First-principles data

Compound	Space group	Theory	m_spin(V) [μB]	measured
cubic V3Si	-	MS2	0.15	-
VOCl	Pmmn	BEEF-vdW	1.55	ordered moment = 1.3 μB (for V, 2 K, neutron powder diffraction)